Computed values

Ga2Ni3Mg (space group P6/mmm) was studied in DFT-r2SCAN, where its ε2^inter(0.5 eV) equals 75, its ε2^inter(0.75 eV) equals 43, its ε2^inter(1 eV) equals 35, its ε2^inter(1.25 eV) equals 29, its ε2^inter(1.5 eV) equals 20 and its ε2^inter(2 eV) equals 12.

Si(111) covered by YGe was studied in r²SCAN with HSE06 band edges, where its n-type barrier height equals 0.39 eV and its p-type barrier height equals 0.73 eV.

Within DFT-r2SCAN, GaN(0001) covered by Y3Si5 is found to have an interfacial energy γ of 0.71 J/m^2.

Within BEEF-vdW, neutral O in an interstitial position in SnAuPd2 (space group P4/mmm) (32-atom host supercell) (remark: doubtful: it relaxed to a cell whose proportions differ from the given one's by over 8%) is found to have a DOS within ~0.4 eV of EF of 0.429 states/eV per atom.

Zr6In4C3H2 (space group P-3m1) was studied in DFT-r2SCAN, where its elongation of the equilibrium crystal habit equals 1, its particle flatness (Wulff model) equals 1.84, its dominant facet family's share of the equilibrium crystal shape (ECS) area equals 49 %, its weighted surface energy γ̄ (Wulff shape) equals 1.13 J/m^2, its formation energy of a 5 nm nanoparticle equals -0.554 eV per atom and its Wulff crystal sphericity equals 0.81.

Within DFT-r2SCAN, rhombohedral alite (Ca3SiO5) is found to have a theoretical Eg (direct) of 3.82 eV.

Ga3Ag2Ba (space group P6/mmm) was studied in optB86b-vdW (remark: doubtful), where its DOS within ~0.2 eV of EF equals 0.415 states/eV per atom.

Sc2O3 (space group R-3) was studied in DFT-r2SCAN, where its bulk/shear modulus ratio equals 1.75, its longitudinal sound velocity equals 8.49 km s⁻¹, its S-wave velocity VS equals 4.83 km s⁻¹, its mean sound speed equals 5.37 km s⁻¹, its θ_Debye equals 693 K and its κ_min equals 1.9 W/m·K. In the lab, Sc2O3 (Ia-3) shows a longitudinal speed of sound of 8.803 km/s (polycrystal, 99.8% dense, ultrasonic pulse-echo) and a transverse speed of sound of 4.801 km/s (polycrystal, 99.8% dense, ultrasonic pulse-echo).

VNbS4 (space group Pm) was studied in r²SCAN+rVV10, where its electric field gradient Vzz at Nb equals -9.51 ×10²¹ V/m², its EFG asymmetry parameter η at the Nb site equals 0.20, its modulus of the niobium nuclear quadrupole coupling e²Qq/h equals 73.6 MHz, its maximum niobium nuclear quadrupole resonance (NQR) frequency equals 12.2 MHz, its electric field gradient Vzz at V equals -4.86 ×10²¹ V/m² and its EFG asymmetry parameter η at the V site equals 0.58.

Within DFT-r2SCAN, DyNd2Cs3O6 (space group C2/m) is found to have a minimum Dy–O interatomic distance of 2.33 Å, a minimum Nd–O interatomic distance of 2.43 Å and a minimum Cs–O interatomic distance of 3.07 Å.

Within HSE06 + SOC, holes in KY(BH4)4 (space group Cmcm) is found to have a Seebeck coefficient S at room temperature and doping concentration 1e+18 cm⁻³ of 686 μV/K, a Seebeck coefficient S at room temperature and doping concentration 1e+19 cm⁻³ of 488 μV/K, a Seebeck coefficient S at room temperature and doping concentration 1e+20 cm⁻³ of 297 μV/K and a Seebeck coefficient S at room temperature and doping concentration 1e+21 cm⁻³ of 134 μV/K.

TaPtGa (space group F-43m) was studied in DFT-r2SCAN, where its effective mass of electrons equals 0.22 m₀.